Computed values

Q: What does r²SCAN give for G-phase Al16Ni7Sc6?
A: The constant-volume heat capacity at 50 K is 90 J/(mol K), the constant-volume heat capacity at 100 K is 319 J/(mol K), the constant-volume heat capacity at 200 K is 560 J/(mol K), the constant-volume heat capacity at 298 K is 641 J/(mol K), the constant-volume heat capacity at 600 K is 702 J/(mol K) and the constant-volume heat capacity at 1000 K is 716 J/(mol K).

Q: What does r²SCAN give for Ru2Sr2Ge2C (space group C2/m)?
A: The ΔE_hull is 0.0 meV per atom, the cohesive energy per atom is 5.04 eV/atom, the Fermi-level density of states is 0.31 per eV per atom, the γ_bare is 5.11 mJ/(mol K²) and the crystal density is 6.21 g cm⁻³.

Q: What does r²SCAN give for Au5Pd6Ti (space group Cmmm)?
A: The ΔE_hull is 0.0 meV per atom, the cohesive energy per atom is 4.17 eV/atom, the Fermi-level density of states is 0.39 per eV per atom, the γ_bare is 11.2 mJ/(mol K²), the crystal density is 14.52 g cm⁻³ and the formation energy E_f calculated with spin–orbit coupling (SOC) is -0.316 eV/atom.

Q: What does r²SCAN give for α-tungsten monoboride (WB)?
A: The equilibrium volume at 300 K is 10.42 Å³/atom, the density ρ at T = 300 K is 15.51 g cm⁻³, the static bulk modulus is 360 GPa, the bulk modulus at 0 K is 354 GPa, the bulk modulus at 300 K is 350 GPa and the heat capacity Cp at 300 K is 38.2 J/(mol K).
Experiment gives WB (I41/amd) a volume of 10.27 Å³/atom (diffraction), a density of 15.3 g/cm³ (α, MoB type), a bulk modulus of 381 GPa (powder, radial X-ray diffraction in a diamond anvil cell to 36 GPa) and a heat capacity of 33.52 J/(mol K) (298.16 K).

Q: What does r²SCAN give for Sn2Cu2Ba (space group C2/m)?
A: The ΔE_hull is 34 meV per atom, the cohesive energy per atom is 3.65 eV/atom, the Fermi-level density of states is 0.41 per eV per atom, the γ_bare is 4.90 mJ/(mol K²), the crystal density is 6.81 g cm⁻³ and the formation energy E_f calculated with spin–orbit coupling (SOC) is -0.383 eV/atom.

Q: What does r²SCAN give for Cd3MgO4 (space group P-43m)?
A: The vibrational entropy at 50 K is 27.2 J/(mol K), the vibrational entropy at 100 K is 70.4 J/(mol K), the vibrational entropy at 200 K is 144.0 J/(mol K), the vibrational entropy at 298 K is 204.0 J/(mol K), the vibrational entropy at 600 K is 328.8 J/(mol K) and the vibrational entropy at 1000 K is 427.2 J/(mol K).

Q: What does r²SCAN give for Pt4Pd4Mo (space group I4/mmm)?
A: The ΔE_hull is 9 meV per atom, the cohesive energy per atom is 5.13 eV/atom, the Fermi-level density of states is 0.76 per eV per atom, the γ_bare is 16.02 mJ/(mol K²), the crystal density is 16.02 g cm⁻³ and the formation energy E_f calculated with spin–orbit coupling (SOC) is -0.151 eV/atom.

Q: What does PBEsol+DMFT give for the (1 0 0) surface plane of InAgTi (space group C2/m) (film thickness 7.1 Å)?
A: The electronic specific heat coefficient Cel/T is 13.860 mJ/(mol K²).

Q: What does r²SCAN give for Ti3La4O12 (space group R-3)?
A: The constant-volume heat capacity at 50 K is 66 J/(mol K), the constant-volume heat capacity at 100 K is 165 J/(mol K), the constant-volume heat capacity at 200 K is 306 J/(mol K), the constant-volume heat capacity at 298 K is 376 J/(mol K), the constant-volume heat capacity at 600 K is 445 J/(mol K) and the constant-volume heat capacity at 1000 K is 464 J/(mol K).

Q: What does r²SCAN give for NaAsS2 (space group P2_1/c)?
A: The constant-volume heat capacity at 50 K is 29.2 J/(mol K), the constant-volume heat capacity at 100 K is 59.2 J/(mol K), the constant-volume heat capacity at 200 K is 84.0 J/(mol K), the constant-volume heat capacity at 298 K is 92.0 J/(mol K), the constant-volume heat capacity at 600 K is 97.6 J/(mol K) and the constant-volume heat capacity at 1000 K is 99.2 J/(mol K).

Task: estimate the r²SCAN result for SnMn3N antiperovskite.
Answer: ΔE_hull 0.0 meV per atom, cohesive energy per atom 3.88 eV/atom, Fermi-level density of states 0.32 per eV per atom, γ_bare 3.75 mJ/(mol K²), crystal density 7.24 g cm⁻³ and formation energy E_f calculated with spin–orbit coupling (SOC) -0.331 eV/atom

Task: estimate the r²SCAN result for AgPt6V (space group P4/mmm).
Answer: ΔE_hull 9 meV per atom, cohesive energy per atom 5.51 eV/atom, Fermi-level density of states 1.05 per eV per atom, γ_bare 19.68 mJ/(mol K²), crystal density 18.25 g cm⁻³ and formation energy E_f calculated with spin–orbit coupling (SOC) -0.284 eV/atom